At the DFT (r2SCAN) level, MoAl$_{5}$ (space group P6$_{3}$22) shows a dimensionless electron–phonon coupling (EPC) strength λ of 0.16, a relative contribution of the three lowest phonon branches to λ of 11 %, a superconducting critical temperature T$_{c}$ of 0.00 K, a superconducting critical temperature T$_{c}$ (anisotropic calculation) of 0.00 K, a renormalized Sommerfeld coefficient γ$_{0}$(1 + λ$_{ep}$) of 2.6 mJ/(K² mol of formula units) and a spin-summed Fermi-level DOS of 0.16 per eV per atom.

At the MACE-MPA-0+D3(BJ) (machine-learned potential) level, Ba2GeSiN4 (space group I-4) (remark: without LO-TO splitting) shows a highest Γ-point phonon frequency of 836 cm-1.

At the DFT (r2SCAN) level, the interface between Ni$_{2}$Ge and InP (100) shows an interfacial energy σ of 0.77 J/m².

According to hybrid DFT (HSE06), NaNbO$_{3}$ (space group P4mm) (sheared by +5.4% between the [001] and [110] axes) has a calculated direct band gap of 4.475 eV, an E(ε) − E(0) of 5.702 meV atom⁻¹ and a stress in shear of 3.132 GPa. In the lab, unstrained NaNbO3 (Pbcm) shows a smallest direct gap of 4.45 eV (295 K, spectroscopic ellipsometry).

According to HSE06 + spin-orbit coupling, electron carriers in β-BaZn$_{2}$P$_{2}$ has an absolute Seebeck coefficient S(T = 900 K) at doping level N = 1e+18 cm⁻³ of -216 uV/K, an absolute Seebeck coefficient S(T = 900 K) at doping level N = 1e+19 cm⁻³ of -304 uV/K and an absolute Seebeck coefficient S(T = 900 K) at doping level N = 1e+20 cm⁻³ of -142 uV/K.

According to DFT (r2SCAN), Ca-site Sr in Ca$_{2}$RhIn$_{3}$ (space group R$\bar{3}$m) (1 of 8 replaced) has a substitution energy of 0.22 eV.

At the DFT (r2SCAN) level, the (210) surface of Ba2CaSeO6 (space group Fm-3m) shows a surface energy of 1.13 J/m².

According to r2SCAN+U, Mg$_{5}$VO$_{6}$ (space group P$\bar{3}$m1) has a ρ$_{calc}$ of 3.95 g/cm^3 and an energy above the convex hull of competing phases of 0 meV atom⁻¹.

At the DFT (r2SCAN) level, the (100) face of Ho$_{2}$ZnS$_{4}$ (space group Pnma) (Ho-terminated, with 2 S beneath) shows a surface energy of 0.83 J/m².

At the DFT (r2SCAN) level, Ge$_{2}$Bi$_{2}$Te$_{5}$ (space group P1) (P1 configuration, 61% heteroatomic pairs) (remark: doubtful) shows a hole effective mass (harmonic mean over directions) of 0.209 m₀.

According to vdW-DF, CaSrGaSi (space group Amm2) (remark: doubtful) has an average Fermi velocity of 3.792 10⁵ m/s.

At the r2SCAN+rVV10 level, CsRbHCl (space group R3m) shows an electron effective mass of 0.54 m₀.

At the DFT (PBEsol) level, GeC (space group P4$_{2}$/mnm) shows a lowest Γ-point phonon frequency excluding acoustic modes (imaginary reported as negative) of 74.29 cm-1.

At the spin-polarised G₀W₀@r2SCAN (with r2SCAN+U's spin-orbit coupling added) level, Li$_{2}$CoSiO$_{4}$ (space group Pmn2$_{1}$) (start: r²SCAN) shows a spin–orbit-corrected G₀W₀(r²SCAN) bandgap of 5.08 eV, a splitting between majority- and minority-spin CBMs in r²SCAN-based G0W0 with spin-orbit interaction of 0.00 eV and a position of the lowest empty d state relative to the CBM from r²SCAN-based G₀W₀ with spin-orbit coupling of 0.02 eV.

At the DFT (r2SCAN) level, Ga2NP (space group Cm) shows a formation energy per atom of -0.41 eV per atom.

According to hybrid DFT (HSE06), 1T-HfS$_{2}$ has a calculated direct gap E$_{g}$^dir of 2.78 eV and a calculated electronic band gap E$_{g}$ with SOC included of 1.85 eV. Experiment gives it a band gap of 2.0 eV (1T layered).